Computed values

We ran r2SCAN+rVV10 on N1 O1 U1 (R-3m) and found that its magnetization M is 0.33 μB/atom. Measurements on unstrained GeO2 (P42/mnm) find a volume of 9.26 Å³/atom (diffraction). We ran GGA-PBE on argutite (germanium oxide) (ε<sub>biax</sub> = -1.5% in the (001) plane) and found that its volume is 9.5 A^3/atom. We ran r²SCAN on Na2Cd2SnAs (P4mm) and found that its 300 K resistivity of 8-nm-wide square nanowires calculated with the r²SCAN functional is 25.0 uOhm cm. When Rb1 W3 (Fm-3m) is calculated with GGA-PBE, the enthalpy of formation is 2.07 eV atom⁻¹. We ran r2SCAN+rVV10 on Pt3 Tl1 (Pm-3m) and found that its calculated density is 19.82 g cm⁻³, its formation energy ΔE<sub>cp</sub> relative to the most competing phases is 29 meV per atom, its atomization energy per atom is 5.25 eV atom⁻¹ and its DOS at E<sub>F</sub> is 0.83 per eV per atom. We ran r²SCAN on α-CaAlF5 (C2/c) and found that its calculated density is 2.95 g cm⁻³, its formation energy ΔE<sub>cp</sub> relative to the most competing phases is 5 meV per atom and its atomization energy per atom is 5.46 eV atom⁻¹. We ran GGA-PBEsol on Cu1 Li3 O5 Sb1 (P-1) and found that its largest atom-resolved magnetic moment is 0.59 Bohr magnetons, its magnetization is 0.00 T and its E(lowest non-FM order) − E(FM) is -5 meV per magnetic atom. When La1 O6 Ti1 V1 (Pna2<sub>1</sub>) is calculated with r²SCAN, the calculated density is 5.12 g cm⁻³, the formation energy ΔE<sub>cp</sub> relative to the most competing phases is 88 meV per atom and the atomization energy per atom is 6.58 eV atom⁻¹. We ran r2SCAN+U on Cr1 F6 W1 (I4/m) and found that its magnetization M is 0.00 μB/atom. As measured, Rb2PtCl6 (Fm-3m) has a formation enthalpy of -1245.6 kJ/mol (298 K). We ran r²SCAN on vacancy-ordered double perovskite rubidium chloroplatinate (Fm-3m) and found that its enthalpy of formation is -1.48 eV atom⁻¹. We ran r2SCAN+U on CoTiSb2O6 (I-42d) and found that its largest atom-resolved magnetic moment is 2.55 Bohr magnetons, its magnetization is 0.00 T and its E(lowest non-FM order) − E(FM) is -7 meV per magnetic atom. We ran r²SCAN on Bi1 Hf1 Mg1 (I4/mmm) and found that its calculated density is 9.43 g cm⁻³, its formation energy ΔE<sub>cp</sub> relative to the most competing phases is 34 meV per atom, its atomization energy per atom is 3.73 eV atom⁻¹ and its DOS at E<sub>F</sub> is 0.43 per eV per atom. We ran optB88-vdW on Hf2TaC2N (P-3m1) and found that its density of states within about 0.2 eV of the Fermi energy is 0.247 states/eV per atom. When Ba1 Bi1 K1 (Pnma) is calculated with r2SCAN+rVV10, the magnetization M is 0.00 μB/atom. In experiments on SiC (F-43m), the volume is 10.35 Å³/atom (diffraction). When 3C-SiC (F-43m) is calculated with r²SCAN, the volume is 10.4 A^3/atom. As measured, unstrained Ti2AlC (P63/mmc) has a resistivity of 23 μΩ cm (300 K) and a resistivity of 22.6 μΩ cm (298 K, electrical conductivity). We ran GGA-PBEsol on Ti2AlC MAX phase (P63/mmc) (+3% biaxial strain in the (0001) plane) and found that its ab-plane electron-phonon resistivity at 300 K is 9.640 uOhm cm, its phonon-limited resistivity along the c axis at 300 K is 37.43 uOhm cm, its electron-phonon coupling constant λ is 0.162 and its mean free path of electrons at 300 K is 14.46 nm.